Calculated properties

Calculations on ZnGeN2 [R-3m] with PBE+rVV10L+U yield a harmonic average of the effective mass of holes over crystal directions of 0.681 m_e.
With DFT (LDA), we obtain for LaYAl2O6 [R32] (-1% biaxial strain in the (0001) plane) (remark: doubtful) a harmonic average of the effective mass of holes over crystal directions of 1.659 m_e.
With DFT-PBE, we obtain for β-Ge3N4 [P63/m] (+2% biaxial strain in the (0001) plane) (remark: doubtful) a harmonic average of the effective mass of holes over crystal directions of 3.000 m_e and an energy difference ΔE with respect to the unstrained lattice of 12.03 meV atom⁻¹.
Calculations on ZnHgSSe [P3m1] with GLLB-SC yield a harmonic average of the effective mass of holes over crystal directions of 0.210 m_e.
Calculations on ordered WSe<sub>0.5</sub>Te<sub>1.5</sub> [P-6m2] (P3m1 order with 15% unlike pairs) with PBE+D3(BJ) yield a harmonic average of the effective mass of holes over crystal directions of 0.560 m_e, an energy per atom referenced to the P3m1-ordered phase with 20% unlike pairs of 1.639 meV atom⁻¹, an arithmetic mean of the Voigt and Reuss shear moduli of 43.08 GPa, a VRH Young's modulus of 101.0 GPa, a Γ-point frequency of the computational cell's topmost phonon branch of 287.1 cm⁻¹ and an isotropic Poisson ratio (VRH) of 0.173.
With DFT-PBE, we obtain for LiF [Fm-3m] (+1.5% uniaxial strain along [001]) (remark: doubtful) a harmonic average of the effective mass of holes over crystal directions of 2.334 m_e.
Calculations on Li<sub>4</sub>TeSeO<sub>6</sub> [P1] (1 + 1 superlattice) with DFT-PBE (remark: doubtful) yield a harmonic average of the effective mass of holes over crystal directions of 2.496 m_e.
Calculations on ScIn2GaO6 [R3] with DFT-r2SCAN (remark: doubtful) yield a harmonic average of the effective mass of holes over crystal directions of 1.932 m_e.
Calculations on Au<sub>2</sub>S [Pn-3m] (at 4 GPa) with DFT-r2SCAN yield a harmonic average of the effective mass of holes over crystal directions of 0.422 m_e.
With DFT-PBEsol, we obtain for ordered Sc<sub>0.5</sub>In<sub>0.25</sub>Al<sub>0.25</sub>N [R3m] a harmonic average of the effective mass of holes over crystal directions of 0.615 m_e, an arithmetic mean of the Voigt and Reuss shear moduli of 135.3 GPa, a VRH Young's modulus of 334.9 GPa, a c<sub>11</sub> of 412.2 GPa and a c<sub>12</sub> of 127.7 GPa.
With DFT-PBE, we obtain for ordered Hg<sub>0.5</sub>Mg<sub>0.5</sub>Se [P3m1] a harmonic average of the effective mass of holes over crystal directions of 0.148 m_e.
With DFT-PBE, we obtain for zinc blende BeSe [F-43m] a harmonic average of the effective mass of holes over crystal directions of 0.361 m_e.
Calculations on ZnCS<sub>3</sub> [R-3c] with mBJ (remark: doubtful) yield a harmonic average of the effective mass of holes over crystal directions of 0.931 m_e.
With PBE+D3(BJ), we obtain for NaHP<sub>2</sub>O<sub>6</sub> [R32] a harmonic average of the effective mass of holes over crystal directions of 2.254 m_e.
Calculations on cubic K<sub>3</sub>Bi [Fm-3m] (on the lattice of K3Sb) with DFT-PBEsol (remark: doubtful) yield a harmonic average of the effective mass of holes over crystal directions of 0.248 m_e.
Calculations on YAl<sub>4</sub>N<sub>5</sub> [I4/m] with DFT-r2SCAN yield a harmonic average of the effective mass of holes over crystal directions of 0.471 m_e.
Calculations on SnGe2SiO8 [P3] with DFT-PBEsol yield a harmonic average of the effective mass of holes over crystal directions of 2.707 m_e.
With PW91, we obtain for ScGaP<sub>2</sub> [P3m1] a harmonic average of the effective mass of holes over crystal directions of 0.308 m_e.
Measurements on GaP (F-43m) find a hole mass of 0.5 m_e (298 K), a shear modulus of 55.3 GPa (isotropic average of measured elastic constants), a Young's modulus of 140 GPa, a C11 of 140.5 GPa (cubic), a C12 of 62.53 GPa (single crystal, 300 K) and a C44 of 70.33 GPa (single crystal, 300 K). With DFT-PBEsol, we obtain for zinc blende GaP [F-43m] a harmonic average of the effective mass of holes over crystal directions of 0.206 m_e, an arithmetic mean of the Voigt and Reuss shear moduli of 53.16 GPa, a VRH Young's modulus of 132.1 GPa, a c<sub>11</sub> of 135.0 GPa, a c<sub>12</sub> of 60.71 GPa and a c<sub>44</sub> of 67.59 GPa.
Calculations on zinc-blende AlP [F-43m] with PW91 yield a harmonic average of the effective mass of holes over crystal directions of 0.354 m_e.
With DFT-r2SCAN, we obtain for MgGeN2 [P3m1] (remark: doubtful) a harmonic average of the effective mass of holes over crystal directions of 0.634 m_e.
Calculations on cubic perovskite cesium cadmium fluoride ((001) in-plane biaxial strain of +1%) with DFT-r2SCAN (remark: doubtful) yield a harmonic average of the effective mass of holes over crystal directions of 1.012 m_e.
With DFT-r2SCAN, we obtain for ordered AlSb<sub>0.25</sub>As<sub>0.75</sub> [P3m1] a harmonic average of the effective mass of holes over crystal directions of 0.286 m_e.
With DFT-PBEsol, we obtain for Ba3MgS4 [Pm-3m] a harmonic average of the effective mass of holes over crystal directions of 0.472 m_e, an arithmetic mean of the Voigt and Reuss shear moduli of 27.21 GPa, a VRH Young's modulus of 69.01 GPa, a Γ-point frequency of the computational cell's topmost phonon branch of 214.7 cm⁻¹, an isotropic Poisson ratio (VRH) of 0.268 and a v<sub>L</sub> (polycrystal) of 4.618 km/s.